Compound & Symmetry & Theory & Result & measured \\
\hline
VSnF$_4$ & C2/c & r2SCAN+U shifted to the HSE06 gap & refractive index at 589 nm (along b) 1.82; refractive index at 589 nm (at 59° from c) 1.83; refractive index at 589 nm (at 24° from a) 1.86 & - \\
CuBaO$_2$Cl & Cmcm & r2SCAN shifted to the HSE06 gap & refractive index at 589 nm (along a) 1.98; refractive index at 589 nm (along b) 1.67; refractive index at 589 nm (along c) 2.12 & - \\
Ba2SrF8 & C2/m & r2SCAN shifted to the HSE06 gap & refractive index at 589 nm (at 34° from c) 1.53; refractive index at 589 nm (along b) 1.54; refractive index at 589 nm (at 11° from a) 2.08 & - \\
AuSO4 & C2/c & r2SCAN shifted to the HSE06 gap & refractive index at 589 nm (along b) 1.89; refractive index at 589 nm (nearly perpendicular to the bc plane) 2.00; refractive index at 589 nm (at 4° from c) 2.23 & - \\
C$_{20}$H$_{44}$Li$_2$N$_4$ & P-1 & r2SCAN+rVV10 shifted to the HSE06 gap & refractive index at 589 nm (at 44° from b) 1.62; refractive index at 589 nm (at 10° from a) 1.63; refractive index at 589 nm (at 40° from c) 1.65 & - \\
Al$_2$YCeO$_6$ & Imm2 & r2SCAN+U shifted to the HSE06 gap & refractive index at 589 nm (along a) 1.96; refractive index at 589 nm (along b) 1.95; refractive index at 589 nm (along c) 1.99 & - \\
RbLiSiAs2 & No. 12 & r2SCAN+rVV10 shifted to the HSE06 gap & refractive index at 589 nm (perpendicular to the bc plane) 2.79; refractive index at 589 nm (along b) 2.92; refractive index at 589 nm (along c) 3.17 & - \\
MoBi$_2$O$_6$ & Cmce & r2SCAN shifted to the HSE06 gap & refractive index at 589 nm (along a) 3.24; refractive index at 589 nm (along b) 2.88; refractive index at 589 nm (along c) 2.94 & - \\
C$_{11}$H$_8$IN$_3$O$_2$ & P-1 & r2SCAN+rVV10 shifted to the HSE06 gap & refractive index at 589 nm (at 37° from c) 1.56; refractive index at 589 nm (at 44° from a) 1.87; refractive index at 589 nm (at 51° from a) 2.15 & - \\
TiLi$_4$Te$_3$O$_{12}$ & P2 & r2SCAN shifted to the HSE06 gap & refractive index at 589 nm (nearly perpendicular to the bc plane) 2.03; refractive index at 589 nm (along b) 2.09; refractive index at 589 nm (at 10° from c) 2.15 & - \\
La$_2$OS$_2$ & Pnma & r2SCAN shifted to the HSE06 gap & refractive index at 589 nm (along a) 2.37; refractive index at 589 nm (along b) 2.48; refractive index at 589 nm (along c) 2.49 & - \\
InTlS$_2$-III & - & r2SCAN shifted to the HSE06 gap & refractive index at 589 nm (across c) 3.18; refractive index at 589 nm (along c) 3.74 & InTlS2 (C2/c): refractive index 2.58 (at 1100 nm, in the basal plane, 300 K, reflection and transmission) \\
CoO$_2$ & C2/m & r2SCAN+U+rVV10 shifted to the HSE06 gap & refractive index at 589 nm (perpendicular to the ab plane) 2.61; refractive index at 589 nm (along a) 3.46; refractive index at 589 nm (along b) 3.48 & - \\
SnCuLa$_3$Se$_7$ & P6$_3$ & r2SCAN+rVV10 shifted to the HSE06 gap & refractive index at 589 nm (across c) 3.08; refractive index at 589 nm (along c) 3.01 & - \\
CrCsP$_2$TeS$_6$ & C2 & r2SCAN+rVV10 shifted to the HSE06 gap & refractive index at 589 nm (along c) 2.20; refractive index at 589 nm (along b) 2.59; refractive index at 589 nm (perpendicular to the bc plane) 2.61 & - \\
SnScRbBr$_6$ & P312 & r2SCAN+rVV10 shifted to the HSE06 gap & refractive index at 589 nm (across c) 2.07; refractive index at 589 nm (along c) 1.93 & - \\
LiNi6O6F & I4/mmm & r2SCAN+U shifted to the HSE06 gap & refractive index at 589 nm (across c) 2.16; refractive index at 589 nm (along c) 2.10 & - \\
Cd$_2$BaRb$_2$Se$_4$ & C2/m & r2SCAN+rVV10 shifted to the HSE06 gap & refractive index at 589 nm (at 16° from a) 2.35; refractive index at 589 nm (along b) 2.37; refractive index at 589 nm (at 37° from c) 2.38 & - \\
C$_{12}$H$_{12}$Dy$_2$N$_2$O$_{16}$ & P-1 & r2SCAN+rVV10 shifted to the HSE06 gap & refractive index at 589 nm (at 43° from a) 1.60; refractive index at 589 nm (nearly perpendicular to the ac plane) 1.71; refractive index at 589 nm (at 23° from c) 1.75 & - \\
SbO$_2$F & Pnna & r2SCAN shifted to the HSE06 gap & refractive index at 589 nm (along a) 1.88; refractive index at 589 nm (along b) 1.77; refractive index at 589 nm (along c) 1.75 & - \\
HgFr$_2$Cl$_2$F$_2$ & I4/mmm & r2SCAN+rVV10 shifted to the HSE06 gap & refractive index at 589 nm (across c) 1.72; refractive index at 589 nm (along c) 1.84 & - \\
C$_{10}$H$_{13}$Cl$_3$N$_4$Ni & Cc & r2SCAN+rVV10 shifted to the HSE06 gap & refractive index at 589 nm (at 6° from a) 1.61; refractive index at 589 nm (nearly perpendicular to the ab plane) 1.82; refractive index at 589 nm (along b) 1.92 & - \\
InNaTe & Cmcm & r2SCAN shifted to the HSE06 gap + SOC & refractive index at 589 nm (along a) 3.31; refractive index at 589 nm (along b) 3.31; refractive index at 589 nm (along c) 1.68 & - \\
RbCrSnCl6 & No. 149 & r2SCAN+U+rVV10 shifted to the HSE06 gap & refractive index at 589 nm (across c) 1.93; refractive index at 589 nm (along c) 1.84 & - \\